Calculations on rhombohedral AlMo4S8 (R3m) with r2SCAN yield a mean atomic volume of 18 A^3/atom. Measurements on it find a volume of 17.63 Å³/atom (diffraction).
With r2SCAN, we obtain for marcasite-type cobalt diantimonide a G-modulus of 70.3 GPa, a Young's modulus E of 173 GPa, a Poisson's ratio σ of 0.23, a volumetric mass density of 8.32 g/cc, a bulk modulus of 105 GPa and a universal elastic anisotropy index of 1.1. Experiment gives CoSb2 (P21/c) a density of 8.34 g/cm³ (300 K).
With r2SCAN, we obtain for trigonal MgAs2O6 (P-31m) a mean atomic volume of 10 A^3/atom.
With r2SCAN, we obtain for trigonal Rb3AcTa2O8 (P-3m1) an E_above_hull of 36 meV atom⁻¹, an E_coh of 6.03 eV/atom, a volumetric mass density of 5.59 g/cc and a formation energy E_f calculated with spin–orbit coupling (SOC) of -2.856 eV/atom.
Calculations on cubic ScMgPtGa (F-43m) with r2SCAN yield a scandium 3d occupation number per atom of 2.0, an occupied Sc 3d band center relative to the Fermi level of -2.33 eV, a platinum 5d occupation number per atom of 9.1, an occupied Pt 5d band center relative to the Fermi level of -3.48 eV, a gallium 4s occupation number per atom of 1.4 and an occupied Ga 4s band center relative to the Fermi level of -6.64 eV.
With r2SCAN, we obtain for orthorhombic SrCaAl2 (Cmcm) a Sr-site V_zz of -0.32 ×10²¹ V/m², a (V_xx − V_yy)/V_zz at the Sr site of 0.04, an absolute value of eQV_zz/h at the strontium nucleus of 2.36 MHz, a highest ν_NQR(Sr) of 0.393 MHz, a Ca-site V_zz of 0.63 ×10²¹ V/m² and a (V_xx − V_yy)/V_zz at the Ca site of 0.18.
Calculations on monoclinic C7H6CuIN4 (C2) with r2SCAN+rVV10 yield an E_above_hull of 243 meV atom⁻¹, an E_coh of 4.86 eV/atom, a volumetric mass density of 2.48 g/cc and a formation energy E_f calculated with spin–orbit coupling (SOC) of 0.024 eV/atom.
Calculations on the vacancy-chlorine pair (V_Mo–Cl_S) in molybdenite (moly disulfide) (P6_3/mmc) with HSE06 (remark: Cl_S–v_Mo(-3) may not be converged; v_Mo(-3) may not be converged) yield a pair binding energy (Fermi energy at the conduction band edge, energy cost of separating the pair) of 2.14 eV.
Calculations on hexagonal diamond elemental silicon (P6_3/mmc) ([1-100]–[0001] shear strain: +1.5%) with HSE06 yield an average nearest-neighbor distance of 2.347 Å, a d_min(Si–first shell) of 2.346 Å and a distance from Si to its farthest first-shell neighbor of 2.369 Å.
Calculations on a monoclinic IrGe2(001) slab (C2/m) (Ge-terminated, with Ir beneath) with r2SCAN yield a mean of the two principal surface stresses (tension positive) of 2.4 N/m.
Calculations on orthorhombic LaMgNiZn2 (Imm2) with r2SCAN yield a closest Ni–Zn contact distance of 2.49 Å, a closest Mg–Ni contact distance of 2.65 Å and a closest La–Ni contact distance of 3.03 Å.
With optB88-vdW, we obtain for tetragonal Y2CoCuC (P4/mmm) (keeping the Y2CoPdC lattice) a DOS within ~0.2 eV of E_F of 0.407 states/eV per atom and a largest on-site spin moment of 0.000 μB.
Calculations on rhombohedral Rb2LiRh3F12 (R-3m) with r2SCAN yield a Rb-site V_zz of 1.04 ×10²¹ V/m², a (V_xx − V_yy)/V_zz at the Rb site of 0.00, an absolute value of eQV_zz/h at the rubidium nucleus of 3.36 MHz, a highest ν_NQR(Rb) of 1.68 MHz, a Li-site V_zz of 0.00 ×10²¹ V/m² and a Rh-site V_zz of -10.9 ×10²¹ V/m².
With PBEsol, we obtain for chalcopyrite silver aluminum ditelluride (uniaxial strain ∥ [110]: +1.6%, transverse dimensions constant) a frequency of the lowest Γ-point optical mode (negative values denote imaginary frequencies) of 33.33 cm⁻¹.
Calculations on NaCl-type baria with G₀W₀@r2SCAN (with r2SCAN's spin-orbit coupling added) yield a calculated E_g^dir (G0W0+SOC) of 3.87 eV and a calculated E_g,dir − E_g (G0W0+SOC) of 0.00 eV.
Calculations on Ta3Mo2Ir (P4/mmm) with r2SCAN yield a colour parameter L* of 83, a CIE a* of -1, a CIELAB b* of 4 and a CIE 1976 a,b chroma of 4.
Calculations on trigonal AlSCl (P3m1) (uniaxially strained by +1% along [1-100]) with revPBE0 yield a calculated min. direct gap of 5.937 eV.
Calculations on orthorhombic Sr5Cd2Sb5F (Cmcm) with r2SCAN+rVV10 yield a reflectivity at 450 nm of 42 %, a reflectivity at 550 nm of 37 %, a reflectivity at 633 nm of 36 % and a reflectivity at 650 nm of 35 %.
Calculations on triclinic C13H11ClO4 (P-1) with r2SCAN+SOC yield a spin splitting ΔE_VB of 0.00 meV, a valence-band spin-splitting coefficient α of 0.00 eV Å, a magnitude of the conduction-band spin splitting of 0.00 meV and a spin-splitting coefficient α for conduction electrons of 0.00 eV Å.
Calculations on monoclinic CsAg2LaBr6 (C2/m) with r2SCAN+rVV10 yield a calculated electronic band gap of 3.1 eV.
With vdW-DF2, we obtain for hexagonal W3Mo2C5 (P-6m2) a formation enthalpy of -0.1 eV/atom.
Calculations on a RhPb/BP(001) stack with r2SCAN yield an interfacial energy σ of 0.77 J/m^2.
Calculations on orthorhombic ZrV3C2N2 (Pmmm) with WC (remark: doubtful: it includes the strain energy of another functional's geometry) yield a formation enthalpy of -1.1 eV/atom.
Calculations on triclinic RbSb2(PO4)(SO4)2 (P-1) with r2SCAN yield an elastic stiffness constant C45 of -1.9 GPa, an elastic stiffness constant C46 of -0.1 GPa and an elastic stiffness constant C56 of -5.7 GPa.
With r2SCAN, we obtain for cubic Er4Rh7Sb6 (Im-3m) a phonon cutoff frequency of 231 cm⁻¹, a phonon band center of 130 cm⁻¹, a Θ_D from the first moment of the phonon DOS of 250 K, a maximum phonon gap of 0 cm⁻¹, a vibrational energy at 0 K of 24.2 meV atom⁻¹ and a mass-specific isochoric heat capacity at 298 K of 0.193 J/g·K.
Calculations on trigonal KLaSnF6 (P3) with PET-MAD-S 1.6 (machine-learned potential) yield a mean atomic volume of 16 A^3/atom.
With r2SCAN+rVV10, we obtain for the F-43m ZnSe(100)/P-4m2 InGaP2(001) [zincblende (100)] heterointerface, lattice match 4 (remark: not checked against measurements) a valence band lineup (ZnSe measured from InGaP2) of -0.04 eV and a conduction band lineup (ZnSe measured from InGaP2) of 0.35 eV.
Calculations on TiCo3Ga2 (P-3m1) with r2SCAN yield a mean atomic volume of 12 A^3/atom.
With r2SCAN, we obtain for rhombohedral K2Zr(BO3)2 (R-3m) a vibrational contribution to the free energy at 50 K of 87 meV atom⁻¹, a vibrational contribution to the free energy at 100 K of 85 meV atom⁻¹, a vibrational contribution to the free energy at 200 K of 76 meV atom⁻¹, a vibrational contribution to the free energy at 298 K of 59 meV atom⁻¹, a vibrational contribution to the free energy at 600 K of -23 meV atom⁻¹ and a vibrational contribution to the free energy at 1000 K of -184 meV atom⁻¹.
Calculations on melt-quenched amorphous Si0.58Ca0.42O1.189N0.261 with r2SCAN+rVV10 (remark: a learned potential made the glass) yield a specific mass of 2.82 g/cc.
With PBEsol, we obtain for nickel-site cobalt in cubic Pt7Ni (Fm-3m) (1 out of 4) a substitution energy of -0.1 eV.
With HSE06, we obtain for triclinic C13H4O2S5 (P-1) a calculated direct gap E_g^dir of 1.43 eV and a calculated E_g^SOC of 1.41 eV.